DFT results

CuMgNiO3 (space group Cm, No. 8), start: HSE06 by G0W0@HSE06 => spin-conserving E_g^dir (G0W0/HSE06) 3.75 eV, valence band edge spin splitting (HSE06+G0W0) 0.17 eV
Na2U2O5F2 (space group I4/mmm) by r2SCAN+U shifted to the HSE06 gap => direct absorption onset at α = 1 μm⁻¹ 4.00 eV, computed energy difference ΔE (absorption onset minus band gap) 0.15 eV, direct absorption onset at α = 10 μm⁻¹ 5.08 eV, direct optical absorption coefficient α at λ = 589 nm 0.00 per μm, ideal solar conversion efficiency of a 0.5 micron thick PV cell without phonon-assisted absorption 0.1 %
double perovskite La2ZnTiO6, F on the O site, site 4e at 0.34 0.22 0.04 by r2SCAN with HSE06 band edges (remark: further charges may be stable) => emission linewidth at 300 K for hole capture by the 0 charge state 0.62 eV
orthorhombic Sb2S3(101) on tetragonal PbTiO3(100) by r2SCAN+rVV10 => work of separation per unit area 0.59 J/m2, shortest interatomic distance across the interface 2.16 Å, interface dipole potential step ΔV 1.07 eV
CuAsS2 (space group Pnma, No. 62) by r2SCAN+rVV10 => magnetic moment per atom 0.00 μB/atom
NbWCrMn (space group F-43m, No. 216) by r²SCAN => plasma energy ħω_p 3.82 eV, root-mean-square Fermi velocity 4.47 ×10⁵ m/s, resistivity–mean free path product (ρλ) 16.7 ×10⁻¹⁶ Ω m²
Ag2NiNpO6 (space group R-3) by r2SCAN+U => plasma energy ħω_p 0.88 eV, root-mean-square Fermi velocity 0.93 ×10⁵ m/s, resistivity–mean free path product (ρλ) 66.6 ×10⁻¹⁶ Ω m², lowest plasma frequency ω_p 0.70 eV, Drude plasma energy (maximum over directions) 0.95 eV, best-axis ρλ 58.0 ×10⁻¹⁶ Ω m²
BaSrZn (space group P4/mmm, No. 123) by r²SCAN (remark: metallic, and in good metals electrons carry most of the heat) => carrier thermal conductivity at 300 K according to the Wiedemann–Franz law 18 W m-1 K-1, K/μ 1.49, P-wave velocity V_P 2.85 km/s, shear wave velocity 1.70 km/s, Debye sound velocity v_D 1.88 km/s, θ_D 162 K, minimum lattice contribution to the thermal conductivity 0.29 W m-1 K-1
ZrN on a GaAs(110) substrate by r2SCAN with HSE06 band edges (remark: this method failed a lab check: a barrier's change between two contacts on one III–V crystal; this method failed a lab check: a barrier's change between two nitrides or other such compounds on Si or Ge) => Φ_Bn 0.67 eV, Φ_Bp 0.56 eV [observed: ZrN on GaAs: Schottky barrier for electrons = 0.92 eV (n-type, after 900 C 10 s anneal, I-V)]
NiCO3 (space group R-3c, No. 167) by HSEsol => volume per atom 8.7 A^3/atom [observed: volume = 8.98 Å³/atom (diffraction)]
FeRh5Ir2 (space group I4/mmm, No. 139) by r²SCAN => mean net atomic charge of Fe from Bader analysis 0.76 e, mean net atomic charge of Rh from Bader analysis -0.12 e, mean net atomic charge of Ir from Bader analysis -0.09 e
RhPd2Sb6 (space group P-31m, No. 162) by r²SCAN => partial DOS of Rh 4d states at E_F per eV and Rh atom 0.32, partial DOS of Pd 4d states at E_F per eV and Pd atom 0.11, partial DOS of Sb 5s states at E_F per eV and Sb atom 0.032, partial DOS of Sb 5p states at E_F per eV and Sb atom 0.44
SbPF6 (space group Pm, No. 6) by r2SCAN+rVV10 => K_0 16 GPa
monoclinic Ga2Se3, +1.6% biaxial strain in the (001) plane by PBEsol => strain energy E_s 2.788 meV atom⁻¹, mean in-plane normal stress in the tension-positive convention 1.093 GPa
Ag2As3 (space group C2/m, No. 12), hole-type charge carriers by HSE06 + SOC => thermopower S with 1e+18 carriers/cm³ at 600 K 645 uV/K, thermopower S with 1e+19 carriers/cm³ at 600 K 467 uV/K, thermopower S with 1e+20 carriers/cm³ at 600 K 271 uV/K, thermopower S with 1e+21 carriers/cm³ at 600 K 94 uV/K
BaAu2GeSe2S2 (space group C2, No. 5) by r2SCAN+rVV10 => energy above the hull (EAH) 30 meV atom⁻¹, cohesive energy (E_coh) 4.00 eV per atom, mass density 6.56 g/cc, heat of formation with spin-orbit effects included -0.800 eV per atom
ordered BaSe0.5S0.5 (space group R-3m, No. 166), conduction electrons by r2SCAN + SOC => maximum power factor per unit relaxation time (PF/τ) at 300 K 11 ×10¹⁰ W/(m K² s), maximum power factor per unit relaxation time (PF/τ) at 600 K 29 ×10¹⁰ W/(m K² s), maximum power factor per unit relaxation time (PF/τ) at 900 K 54 ×10¹⁰ W/(m K² s)
Tm2CuB4O10 (space group P21/c), at 300 K by r²SCAN => 100 × F_cubic/F_harmonic at classical thermal displacements 11, percentage contribution of four-phonon processes to the scattering of heat-carrying phonons 5, tunnelling contribution as a percentage of thermal conductivity 7
Ac2PaN4 (space group Pbam, No. 55) by r²SCAN => shortest Pa–N distance 2.18 Å, shortest Ac–N distance 2.56 Å
Na5OsO6 (space group C2/m, No. 12) by r²SCAN => atomisation energy per atom including spin-orbit effects 4.14 eV per atom
Ca2P2Se6 (space group R-3, No. 148) by r2SCAN+rVV10 => electron DOS effective mass 3.8 m₀, effective density of states for electrons at T = 300 K 1.8e+20 cm^-3, ΔE to next CB 0.47 eV, m_h* 3.1 m₀, m_dh* 8.9 m₀, effective DOS N_v (T = 300 K) 6.7e+20 cm^-3
P63mc BeO(0001)B on Cmc21 Mg2PN3(100), fit 2 by r2SCAN+rVV10 with HSE06 band edges => valence band offset of BeO with respect to Mg2PN3 -3.34 eV, conduction band offset of BeO with respect to Mg2PN3 1.11 eV
Y6Mg5Au (space group Cmmm, No. 65) by r²SCAN => spectral reflectance R(λ) at 450 nm 53 %, spectral reflectance R(λ) at 550 nm 53 %, spectral reflectance R(λ) at 633 nm 56 %, spectral reflectance R(λ) at 650 nm 56 %
La2Rh3PtIn2 (space group P3m1) by r²SCAN => plasma energy ħω_p 3.56 eV, root-mean-square Fermi velocity 4.45 ×10⁵ m/s, resistivity–mean free path product (ρλ) 18.3 ×10⁻¹⁶ Ω m², lowest plasma frequency ω_p 2.64 eV, Drude plasma energy (maximum over directions) 3.94 eV, best-axis ρλ 15.5 ×10⁻¹⁶ Ω m²